Computed values

RbIn₂TlSe₄ [P6̄m2], biaxial ε∥ = +2%, (101̄0) plane
functional: HSE06 hybrid DFT
calculated E_gap: 1.38 eV

MgLaCu₂ [Fm3̄m]
functional: r2SCAN meta-GGA
mean density of states in a window of roughly ±0.2 eV centred on EF: 0.814 states/eV per atom
mean carrier speed at the Fermi energy: 4.146 10⁵ m/s

neodymium metaborate [C2/c], O-site vacancy, frac. coords [0.11, 0.11, 0.71], Wyckoff symbol 8f
functional: r2SCAN with HSE06 band edges
zero-phonon energy for hole capture at a centre of charge -1: 6.12 eV
structural relaxation energy after a defect of charge -1 captures a hole: 2.08 eV
average phonon energy ⟨ħω⟩ for hole trapping at a defect of charge -1: 82 meV
Huang–Rhys factor (lower bound) for hole capture in the -1 charge state: 25.4
classical activation barrier to radiationless hole capture at a centre of charge -1: 1.96 eV
PL peak position for radiative hole capture by the -1 charge state: 4.04 eV

TaVGe [P4/nmm]
functional: r2SCAN meta-GGA
unscreened plasma energy of the conduction electrons: 3.53 eV
smallest eigenvalue of the unscreened plasma frequency tensor: 3.42 eV
lowest plasmon energy ħω_pl: 20.46 eV
solar-weighted absorptance of an optically thick sample: 42 %
luminous transmittance T_lum for a 10 nm thin film: 18 %
hyperbolic bandwidth: 0.00 eV

La2Ni4Ga5 [Fmmm]
functional: r2SCAN meta-GGA
Im ε_inter at ħω = 3 eV: 13
Im ε_inter at ħω = 5 eV: 9.2

Ba₂Cd(BO₃)₂ [C2/m]
functional: HSE06 hybrid DFT
calculated Eg (direct): 4.98 eV

CaMgZnF6 [P-31c], at 300 K
functional: r2SCAN meta-GGA
median free path ℓ of the phonons that carry heat: 25 nm
median group velocity of heat-carrying phonons: 2.9 km s⁻¹
median τ of heat-carrying phonons: 7.6 ps

Sc₂SiSe (1 0 0) surface [I4₁/amd]
functional: r2SCAN+rVV10
electron work function: 4.18 eV

defect chalcopyrite zinc aluminum selenide, Se-site vacancy
functional: HSE06 hybrid DFT
(+2/0) thermodynamic transition level above the valence band edge: 1.31 eV
(+2/0) thermodynamic transition level below the conduction band edge: 1.99 eV

Pt5In [C2/m], (100) surface, 9.2 Å film
functional: r2SCAN meta-GGA
mean nearest-neighbour distance: 2.751 Å
extent of the slab's atomic coordinates along the surface normal: 7.291 Å
closest atom–atom distance: 2.730 Å

YCu4Al8Si [I4/mmm]
functional: r2SCAN meta-GGA
mean Bader atomic volume of yttrium: 15.8 Å3
mean Bader atomic volume of copper: 27.4 Å3
mean Bader atomic volume of aluminum: 9.2 Å3
mean Bader atomic volume of silicon: 27.8 Å3

AuSi₂P₃ [Imm2]
functional: r2SCAN meta-GGA
lowest zone-centre optic mode frequency (negative when imaginary): 41.31 cm-1
direction-averaged lattice contribution to the thermal conductivity at 300 K: 9.039 W m⁻¹ K⁻¹
κl,avg (300 K, no isotope scattering): 9.113 W m⁻¹ K⁻¹

Y₅IrZn₄ [P4/mmm]
functional: r2SCAN meta-GGA
Im ε_inter at ħω = 3 eV: 12
Im ε_inter at ħω = 5 eV: 7.4

PtAl₄Ge [P4/mmm]
functional: mBEEF
cell volume per atom: 17.6 Å3/atom

Sr₅Nb₄O₁₅ [P3̄c1]
functional: PBE0
static dielectric constant: 80.7
experimental value: static permittivity 40 (polycrystal, 93% dense, microwave resonator)

argutite (germanium dioxide), Sb-on-Ge substitution adjacent to a Si-on-Ge substitution
functional: PBE0
Eb for Sb_Ge⁺¹ + Si_Ge⁰ -> (Sb_Ge-Si_Ge)⁺¹ (energy released on pairing): 0.08 eV

Y₂Pt₃CuAl₄ [P4̄m2]
functional: r2SCAN meta-GGA
Vzz at the Y nucleus: 4.73 ×10²¹ V/m²
ηQ(Y): 0.15
Vzz at the Cu nucleus: 1.37 ×10²¹ V/m²
ηQ(Cu): 0.00
Cu quadrupolar coupling magnitude: 7.27 MHz
maximum copper nuclear quadrupole resonance (NQR) frequency: 3.64 MHz

RhPt2Zn [R-3m], (10-10) surface, 7.9 Å film
functional: r2SCAN meta-GGA
surface energy γ: 1.86 J m-2

NaTl₃Np₂Te₆ [C2/m]
functional: r2SCAN+rVV10
unsigned on-site spin magnetic moment (Np, w/ SOC): 3.16 μ_B

SrZn₅ (303̄1) surface [P6/mmm]
functional: r2SCAN meta-GGA
electron work function: 3.44 eV

WTe₃O₁₂ [P1̄]
functional: r2SCAN+rVV10
cell volume per atom: 11.6 Å3/atom

SrLaAuSe₃ [Cmcm]
functional: r2SCAN+rVV10
E_hull: 69 meV per atom
E_coh per atom: 4.76 eV atom⁻¹
crystal density: 6.82 g/cm^3
ΔHf (incl. SOC): -1.746 eV atom⁻¹

GdB3O6 [C2/c], at 600 K
functional: r2SCAN meta-GGA
κL: 2.8 W m⁻¹ K⁻¹
lattice thermal conductivity κl in the absence of isotopic disorder: 2.8 W m⁻¹ K⁻¹
κL at 100 nm grain size: 2.7 W m⁻¹ K⁻¹
phonon thermal diffusivity: 0.81 mm²/s
CV per unit volume: 3.43 MJ/(m³ K)
Cv-weighted anharmonic phonon linewidth as % of frequency: 4.8

zinc-blende ZnTe(110) grown on tetragonal AlInAs₂(112) [zincblende (110)], fit 2
functional: r2SCAN+rVV10
remark: not checked against measurements
valence band step from AlInAs₂ to ZnTe: 0.11 eV
conduction band step from AlInAs₂ to ZnTe: 0.56 eV

Rb2AlPu3O12 [R-3m]
functional: r2SCAN meta-GGA
NN Al–O separation: 1.89 Å
NN Pu–O separation: 1.90 Å
NN Rb–O separation: 3.22 Å

Sr8AuN4 [R-3m]
functional: r2SCAN+rVV10
modulus of rigidity: 17 GPa
Young modulus: 44 GPa

ilmenite-type zinc metastannate, uniaxial strain ε = -1% along [0001]
functional: GGA-PBEsol
electron effective mass: 0.19 mₑ

HfTiFeIr [F4̄3m]
functional: r2SCAN meta-GGA
ratio of absorption cross-section to particle volume for a small sphere suspended in water at wavelengths of 400 to 700 nm: 13 μm²/μm³
ratio of absorption cross-section to particle volume for a small sphere suspended in water at wavelengths of 700 to 1350 nm: 4.3 μm²/μm³

Sc5Pt4Ga [P4/mmm], (110) surface, 4.6 Å film
functional: vdW-DF-C09
remark: doubtful: it includes the strain energy of another functional's geometry
surface energy γ: 1.67 J m-2

cubic AgCl(100) grown on cubic GeTe(100)
functional: r2SCAN+rVV10 with HSE06 band edges
valence band step from GeTe to AgCl: -1.64 eV
conduction band step from GeTe to AgCl: 0.43 eV

BaCu2Sn2 [P4/nmm]
functional: r2SCAN meta-GGA
unscreened plasma energy of the conduction electrons: 5.07 eV
smallest eigenvalue of the unscreened plasma frequency tensor: 3.69 eV
lowest plasmon energy ħω_pl: 11.86 eV
LSPR quality factor −ε′/ε″ (λ = 633 nm): 0.56
solar-weighted absorptance of an optically thick sample: 41 %
luminous transmittance T_lum for a 10 nm thin film: 46 %

KCdCo₂Cl₈ [P1̄]
functional: r2SCAN+U+rVV10
Vzz at the K nucleus: 0.44 ×10²¹ V/m²
ηQ(K): 0.77
K quadrupolar coupling magnitude: 0.646 MHz
maximum potassium nuclear quadrupole resonance (NQR) frequency: 0.353 MHz
Vzz at the Cd nucleus: 2.12 ×10²¹ V/m²
ηQ(Cd): 0.60